Calculations on K2NiF4-type O4Sr2Ti (-0.5% uniaxial strain along [001]) with PET-MAD-S 1.6 (machine-learned potential) yield an average κL at 300 K of 5.952 W m⁻¹ K⁻¹, a κL perpendicular to c at 300 K of 6.726 W m⁻¹ K⁻¹, a κL,c(300 K) of 4.402 W m⁻¹ K⁻¹ and an average lattice thermal conductivity of the isotopically pure crystal at 300 K of 5.971 W m⁻¹ K⁻¹. In experiments on O4Sr2Ti (I4/mmm), the thermal conductivity is 2.9 W/(m K) (film, 200 nm, along c, 295 K, time-domain thermoreflectance).
Calculations on AlN (at 6 GPa) with PET-OMAD-S (machine-learned potential) yield an average κL at 300 K of 356.3 W m⁻¹ K⁻¹, a κL perpendicular to c at 300 K of 369.4 W m⁻¹ K⁻¹, a κL,c(300 K) of 330.1 W m⁻¹ K⁻¹ and an average lattice thermal conductivity of the isotopically pure crystal at 300 K of 356.8 W m⁻¹ K⁻¹. Experiment gives AlN (P63mc) at ambient pressure a thermal conductivity of 170 W/(m K) (packaging material) and a thermal conductivity of 180 W/(m K) (ceramic, sintered). Experiment gives AlN (wurtzite, P63mc) at ambient pressure a thermal conductivity of 2.5 W/(cm K) (single crystal, 300 K).
With PET-OMAD-S (machine-learned potential), we obtain for Na2O (space group Fm-3m) an average κL at 300 K of 6.725 W m⁻¹ K⁻¹ and an average lattice thermal conductivity of the isotopically pure crystal at 300 K of 6.726 W m⁻¹ K⁻¹.
With PBEsol, we obtain for antifluorite Li2S (space group Fm-3m) (remark: doubtful) an average κL at 300 K of 13.46 W m⁻¹ K⁻¹ and an average lattice thermal conductivity of the isotopically pure crystal at 300 K of 14.03 W m⁻¹ K⁻¹.
Calculations on wurtzite SZn (space group P63mc, #186) (+2% biaxial strain in the (0001) plane) with PET-OMat-S (machine-learned potential) yield an average κL at 300 K of 22.91 W m⁻¹ K⁻¹, a κL perpendicular to c at 300 K of 22.39 W m⁻¹ K⁻¹, a κL,c(300 K) of 23.95 W m⁻¹ K⁻¹ and an average lattice thermal conductivity of the isotopically pure crystal at 300 K of 24.09 W m⁻¹ K⁻¹. As measured, unstrained SZn (phase not stated) has a thermal conductivity of 27 W/(m K) (polycrystal, CVD, multispectral grade). As measured, unstrained SZn (wurtzite, P63mc) has a thermal conductivity of 27 W/(m K) (in the basal plane). As measured, unstrained SZn (zincblende, F-43m) has a thermal conductivity of 26.5 W/(m K) (273 K).
Calculations on tetragonal InN3Sc2 (space group I4/mmm, #139) with PET-OMat-S (machine-learned potential) yield an average κL at 300 K of 13.11 W m⁻¹ K⁻¹, a κL perpendicular to c at 300 K of 14.93 W m⁻¹ K⁻¹ and an average lattice thermal conductivity of the isotopically pure crystal at 300 K of 13.12 W m⁻¹ K⁻¹.
Calculations on trigonal As2CaMg2 (space group P-3m1, #164) (at 2 GPa) with PET-OMat-S (machine-learned potential) yield an average κL at 300 K of 6.484 W m⁻¹ K⁻¹, a κL perpendicular to c at 300 K of 6.726 W m⁻¹ K⁻¹, a κL,c(300 K) of 6.000 W m⁻¹ K⁻¹ and an average lattice thermal conductivity of the isotopically pure crystal at 300 K of 6.560 W m⁻¹ K⁻¹.
With PET-OMat-S (machine-learned potential), we obtain for famatinite-type In0.25Ga0.75P (space group I-42m, #121) an average κL at 300 K of 42.35 W m⁻¹ K⁻¹, a κL perpendicular to c at 300 K of 43.94 W m⁻¹ K⁻¹, a κL,c(300 K) of 39.15 W m⁻¹ K⁻¹ and an average lattice thermal conductivity of the isotopically pure crystal at 300 K of 43.96 W m⁻¹ K⁻¹.
Calculations on cubic Ca3Cl3P (space group Pm-3m, #221) (+1.5% biaxial strain in the (001) plane) with PET-MAD-S 1.6+D3(BJ) (machine-learned potential) yield an average κL at 300 K of 4.100 W m⁻¹ K⁻¹, a κL perpendicular to c at 300 K of 3.848 W m⁻¹ K⁻¹, a κL,c(300 K) of 4.605 W m⁻¹ K⁻¹ and an average lattice thermal conductivity of the isotopically pure crystal at 300 K of 4.160 W m⁻¹ K⁻¹.
Calculations on tetragonal HgMg2SSe2 (space group I-4m2, #119) with PET-OMat-S (machine-learned potential) (remark: doubtful) yield an average κL at 300 K of 1.827 W m⁻¹ K⁻¹, a κL perpendicular to c at 300 K of 2.298 W m⁻¹ K⁻¹ and an average lattice thermal conductivity of the isotopically pure crystal at 300 K of 1.865 W m⁻¹ K⁻¹.
With PET-MAD-S 1.6 (machine-learned potential), we obtain for BeTe (space group F-43m) an average κL at 300 K of 76.01 W m⁻¹ K⁻¹ and an average lattice thermal conductivity of the isotopically pure crystal at 300 K of 127.4 W m⁻¹ K⁻¹.
Calculations on zinc-blende OZn (at 4 GPa) with PBEsol yield an average κL at 300 K of 48.95 W m⁻¹ K⁻¹ and an average lattice thermal conductivity of the isotopically pure crystal at 300 K of 55.45 W m⁻¹ K⁻¹. As measured, OZn (P63mc) at ambient pressure has a thermal conductivity of 54 W/(m K) (300 K, handbook value).